Calculated properties

half-Heusler HfCoSb (F-43m) / DFT-r2SCAN / maximum phonon frequency 287 cm⁻¹ / ωLO,max at Γ 287 cm⁻¹ / average phonon frequency 174 cm⁻¹ / Debye temperature from the mean lattice vibrational frequency 333 K / largest phonon band gap 15 cm⁻¹ / ZPE 32.3 meV atom⁻¹; vs observed: Debye temperature 341 K (from elastic constants, from measured speeds of sound)
In6 N1 P5 (P3m1) / PET-MAD-S 1.6 (machine-learned potential) / volume per atom 24 A^3/atom
Y2Ir6Al3B (P-6m2) / DFT-PBEsol / density of states within about 0.4 eV of the Fermi energy 0.503 states/eV per atom
Ba-In-Sn compound BaIn4Sn2 (P42/mnm) / DFT-r2SCAN / electric field gradient Vzz at Ba -2.79 ×10²¹ V/m² / (Vxx − Vyy)/Vzz at the Ba site 0.22 / Ba NQCC (absolute value) 15.9 MHz / Ba NQR frequency ν_NQR (highest line) 8.03 MHz / electric field gradient Vzz at In -2.94 ×10²¹ V/m² / (Vxx − Vyy)/Vzz at the In site 0.05
La-Y-Rh-In compound LaYRh4In2 (P-6m2) / DFT-r2SCAN / electric field gradient Vzz at In 13.3 ×10²¹ V/m² / (Vxx − Vyy)/Vzz at the In site 0.00 / In NQCC (absolute value) 249 MHz / In NQR frequency ν_NQR (highest line) 41.5 MHz
TiSi3C4 (P-4m2) / TASK / theoretical smallest valence-to-conduction band gap at the same k-point 1.936 eV
Heusler CuAuZn2 (Fm-3m) / DFT-r2SCAN / elastic constant C11 136 GPa / elastic constant C12 137 GPa / elastic constant C44 64.7 GPa
Zr3AgGa3 (C2/m) / DFT-r2SCAN / unscreened plasma energy of the conduction electrons 2.53 eV / lowest principal unscreened plasma frequency 2.23 eV / lowest plasmon frequency 15.24 eV / plasmonic figure of merit −ε′/ε″ at 633 nm 0.03 / solar absorptivity of the opaque material 47 % / daylight transmission at 10 nm thickness 32 %
zirconium titanium palladium silicide ZrTiPd2Si2 (I-4) / DFT-PBEsol / volume per atom 18 A^3/atom
cadmium zinc selenide CdZnSe2 (R3m), (11-20) slab, 6.2 Å film / DFT-PBEsol / conduction band minimum below the vacuum level 4.0 eV
yttrium aluminum silicide YAl2Si2 (P-3m1), (0001) slab, Al termination above Si / DFT-r2SCAN / out-of-plane displacement of outer aluminum atoms (positive away from the slab centre) -0.12 Å
Ti4PtLi (P4/mmm) / DFT (LDA) / density of states within about 0.2 eV of the Fermi energy 0.588 states/eV per atom
bismuth ruthenium fluoride BiRuF6 (R-3) / DFT-r2SCAN (remark: has imaginary modes) / minimum phonon frequency (negative if imaginary) -37 cm⁻¹ / maximum phonon frequency 579 cm⁻¹ / ωLO,max at Γ 572 cm⁻¹
barium palladium bismuth antimonide Ba2Pd4Bi3Sb (P-4m2) / r2SCAN+rVV10 / Ba 5p orbital occupancy per atom 6.0 / centroid of the occupied Ba 5p PDOS (EF = 0) -13.62 eV / Pd 4d orbital occupancy per atom 9.4 / centroid of the occupied Pd 4d PDOS (EF = 0) -3.01 eV / Bi 6s orbital occupancy per atom 1.8 / centroid of the occupied Bi 6s PDOS (EF = 0) -11.16 eV
tungsten boride W2B3 (R-3m) / r2SCAN+rVV10 / formation enthalpy -0.3 eV/atom
La-Zn-In compound La4Zn3In (R-3m) / DFT-r2SCAN / λ_dip (reflectance) 400 nm / reflectance at the local minimum of the reflection spectrum 50 %
As1 C1 S2 Y4 (I4/mmm) / DFT-r2SCAN / ε2 at 3 eV excluding the intraband (Drude) term 6.0 / ε2 at 5 eV excluding the intraband (Drude) term 7.0
Sc-Ru-Ag compound Sc8RuAg2 (C2/m), Ru-99 Mossbauer data / DFT-r2SCAN / ruthenium isomer shift referenced to metallic ruthenium 0.20 mm/s / Ru quadrupole coupling constant -0.70 mm/s / electric field gradient Vzz at Ru -8.99 ×10²¹ V/m² / (Vxx − Vyy)/Vzz at the Ru site 0.40
I4/mmm In(110) on Fm-3m ScSe(100), fit 2 / r2SCAN+rVV10 / work of interfacial separation 0.893 J m⁻² / minimum distance across the interface d_min 3.00 Å / Φ(In) − Φ(ScSe) 1.02 eV
silver tin fluoride Ag2SnF8 (C2/m) / DFT-r2SCAN / modulus of elasticity in shear 13.7 GPa / Young's modulus of elasticity 37.4 GPa / Poisson's ratio σ 0.36 / ρ 5.24 g/cm³ / bulk modulus (K) 39.9 GPa / elastic anisotropy index Aᵁ 6.4
glassy Si0.75O0.09H0.16 (2.196 g/cm3) / r2SCAN+rVV10 (remark: a learned potential made the glass) / Young's modulus of elasticity 93.044 GPa / mean coordination 3.775 / average bond length 2.265 Å / energy of formation -0.173 eV/atom / pressure 1.260 GPa
CuAlxSc1−xO2 (x = 0.5) (R-3m), random solid solution / DFT-r2SCAN / average Al–O bond length 1.93 Å / average Sc–O bond length 2.10 Å
calcium aluminum phosphide Ca3Al2P4 (C2/c) / DFT-HSE06 / maximum directional lattice thermal conductivity κ_lat at T = 300 K (BTE with HSE06 force constants) 2.90 W/(m·K)
Ge1 In2 S4 (Pnma), indium self-interstitial, in the growth that favours it most / r2SCAN with HSE06 band edges / defect formation energy with EF halfway between the VBM and CBM 1.96 eV
lithium copper silicide LiCu3Si (R3m) / DFT-r2SCAN / incompressibility 117 GPa
Fe1 Ge1 O1 S1 (P212121) / DFT-r2SCAN / elastic constant C44 12.5 GPa / elastic constant C55 26.6 GPa / elastic constant C66 41.3 GPa
magnesium mercury selenide MgHgSe2 (I-42d) / G₀W₀@r2SCAN (with r2SCAN's spin-orbit coupling added) / theoretical ΔEg (direct minus fundamental, SOC-corrected G0W0) 0.00 eV
niobium nitride NbN (I41md) / DFT-r2SCAN / a 2.905 Å / unit-cell edge length c 10.31 Å / ρ 8.168 g/cm³ / ⟨dNN⟩ 2.219 Å / minimum distance between any two atoms 2.219 Å; vs observed: NbN (phase not stated): density 8.4 g/cm³ (298 K)
Bi2Se2IBr (Pm), +1.6% uniaxial strain along [001] / HSE06+D3 / largest I–ligand distance in the first coordination shell 3.333 Å / strain averaged over the two transverse directions -0.607 %
O6 Rh1 Te1 Y1 (P-31c) / r2SCAN shifted to the HSE06 gap / zero-frequency electronic refractive index 2.06 / ε_inf 4.24 / real refractive index (589 nm) 2.11 / long-wavelength Δn 0.150 / 589 nm birefringence 0.170 / Abbe number Vd 29
Fe-Co-Ni compound FeCo4Ni4 (I4/mmm) / DFT-r2SCAN / net magnetic moment μ 1.5 μ_B/atom
Cd2 Se1 Te1 (P-4m2), vanadium atom occupying a cadmium lattice site / r2SCAN+rVV10 with HSE06 band edges (remark: further charges may be stable) / charge-state transition level (0/+) referenced to the VBM 0.91 eV / charge-state transition level (0/+) under the CBM 0.44 eV